HSE06 predicts that rhombohedral scandium gallium nitride (ScGaN2) (space group R-3m) has a calculated band gap Eg of 2.66 eV.

r2SCAN+rVV10 predicts that monoclinic Rb2SiS3 (space group C2/m) has a calculated band gap Eg of 3.21 eV.

HSE06 predicts that tetragonal scandium indium aluminum nitride (ScInAl2N4) (space group P-4m2) (+2.4% biaxial strain in the (100) plane) has a calculated band gap Eg of 2.70 eV.

HSE06 predicts that rock-salt HgSe (space group Fm-3m) (started as rocksalt) has a calculated band gap Eg of 0.00 eV. When HgSe (F-43m) is measured, the band gap is 0.0 eV (zero-gap material).

HSE06 predicts that rhombohedral platinum sulfide (Pt2S3) (space group R-3m) has a calculated band gap Eg of 0.00 eV.

r2SCAN predicts that tetragonal silver palladium telluride (AgPdTe) (space group P4/nmm) has a calculated band gap Eg of 0.00 eV.

HSE06 predicts that triclinic KCsSiO3 (space group P-1) has a calculated band gap Eg of 5.63 eV.

vdW-DF gives Ag3Ge (space group Pmmn) a calculated band gap Eg of 0.00 eV.

HSE06 predicts that a random alloy of In0.889Ga0.111Sb (space group F-43m) has a calculated band gap Eg of 0.38 eV.

r2SCAN gives YMg14Si (space group Amm2) a calculated band gap Eg of 0.00 eV.

RS-DDH gives tetragonal calcium platinum selenide (Ca2PtSe) (space group P4/mmm) (on the lattice of Ba2PtSe) a calculated band gap Eg of 1.49 eV.

HSE06 gives monoclinic thallium strontium neptunium oxide (Tl2Sr2NpO6) (space group C2/m) a calculated band gap Eg of 3.27 eV.

M11 predicts that rock-salt MgTe has a calculated band gap Eg of 5.90 eV. Measurements on MgTe (F-43m) find a band gap of 3.5 eV (quoted in the Experimental column of Table 1).

HSE06 gives monoclinic BaSi4O9 (space group C2) a calculated band gap Eg of 6.23 eV.

HSE06 gives monoclinic silver lead ruthenium bromide (Ag2PbRuBr8) (space group P2/m) a calculated band gap Eg of 0.47 eV.

AM05+SOC gives hexagonal indium nitride (InN) (space group P-6m2) a calculated band gap Eg of 0.00 eV. Measurements on InN (phase not stated) find a band gap of 0.7 eV (298 K, low doping, approximate).